Computed values

Ni3Hg2S2 (R-3m) by DFT-PBEsol -> resistivity ρ at 300 K 19.8 μΩ-cm
Cs2AgPCl6 (Fm-3m) by DFT-PBEsol -> volume 26.1 Å^3/atom
MnNiGa (P-62m) by DFT-r2SCAN -> largest atom-resolved magnetic moment 3.74 μB, magnetic polarization J 1.16 T, magnitude of the spin polarisation of the Fermi-level density of states 47 %, energy change from FM to the most stable non-FM ordering 89 meV per magnetic atom
Na9Pb4 (Cmcm) by optB88-vdW -> average DOS within approximately ±0.4 eV of the Fermi level 0.296 states/eV per atom
ZnGaSbTe (Pmm2) by r²SCAN+rVV10 -> mass density 5.64 g/cm³, energy above the lowest-energy combination of other phases 18 meV/atom, E_coh per atom 2.86 eV per atom
NbAs (I41md), P = 5 GPa by DFT-PBEsol -> volume 16.7 Å^3/atom [experiment: NbAs (I41md) at ambient pressure: volume = 17.39 Å³/atom (diffraction)]
RhHgCd (P4/mmm) by DFT-PBEsol -> resistivity ρ at 300 K 5.9 μΩ-cm
CsAuBiAs (C2221) by r²SCAN+rVV10 -> elastic shear modulus 9 GPa, Young's modulus 25 GPa
Mo2GaC MAX phase (P63/mmc), neutral Ga vacancy, 32-atom cell by DFT (LDA) -> average DOS within approximately ±0.4 eV of the Fermi level 0.578 states/eV per atom
InGa3P4 (P-4m2) by PET-OMAD-S (machine-learned potential) -> C44 49.70 GPa, Poisson's ratio from the Hill-averaged bulk and shear moduli 0.279, calculated Vickers hardness (empirical relation) 5.793 GPa, longitudinal sound speed in the polycrystalline material 5.364 km s⁻¹, polycrystalline transverse sound velocity 2.969 km s⁻¹, Debye temperature from elastic constants 354.9 K
NaRa3SbO6 (R-3c) by DFT-r2SCAN -> formation enthalpy -2.40 eV per atom
PbAlO(BO3) (Pnma) by DFT-r2SCAN -> mass density 6.32 g/cm³, energy above the lowest-energy combination of other phases -30 meV/atom, E_coh per atom 5.96 eV per atom
LuAuGe (P63mc), P = 4 GPa by DFT-PBEsol -> a-axis lattice constant 4.344 Å, c 6.897 Å, mass density 13.10 g/cm³, mean nearest-neighbour (NN) spacing 2.681 Å, shortest bond length from Lu to its first coordination sphere 2.877 Å, d_max from Lu to its first coordination shell 3.449 Å [experiment: LuAuGe (P63mc) at ambient pressure: a = 4.377, c = 7.117 Å (single crystal, 295 K, single-crystal X-ray diffraction)]
HfZr3Se8 (P-3m1), sheet, 1 layer by MACE-MPA-0+D3(BJ) (machine-learned potential) -> cleavage energy 0.42 J/m^2
PBr3Cl14 (R3) by r²SCAN+D4 -> magnetic moment per atom 0.00 Bohr magnetons per atom
Li3CrF6 (C2/m) by r²SCAN+U -> mass density 3.01 g/cm³, energy above the lowest-energy combination of other phases 39 meV/atom
O3-type NaCoO2, P = 15 GPa by DFT-PBE (remark: doubtful) -> low-frequency dielectric constant 9.8
La4As3P (Pm-3m) by PET-OMAD-S (machine-learned potential) -> formation enthalpy -1.39 eV per atom
KPbLuF6 (Cmc21) by DFT-PBE -> formation enthalpy -3.18 eV per atom
Na2Te (Fm-3m), ε_[001] = -3%, uniaxial by DFT-PBE -> strain energy per atom 2.845 meV/atom, applied uniaxial stress (σ > 0 for tension) -0.801 GPa
NaPF6 (P1) by r²SCAN+rVV10 -> energy above the lowest-energy combination of other phases 28 meV/atom
Ge4H4Se (Pm) by optB86b-vdW -> calculated energy gap 0.33 eV
PbGeS3 (P21) by DFT-r2SCAN -> ion-clamped dielectric constant 6.89
Tl2PbSb (P4/nmm) by PET-OMat, quasi-harmonic to first order, on a structure that the potential relaxed and DFT didn't -> αL (directional avg., 300 K, ML potential) 34.9 ppm/K, average Grüneisen parameter at 300 K from a machine-learning potential 2.43, thermal pressure coefficient at 300 K from a machine-learning potential 3.17 MPa/K, linear thermal expansion coefficient along the a axis at 300 K from a machine-learning potential 9.8 ppm/K, linear thermal expansivity parallel to b at T = 300 K (machine-learned force field) 9.8 ppm/K, MLIP-predicted c-axis CTE at 300 K 85.2 ppm/K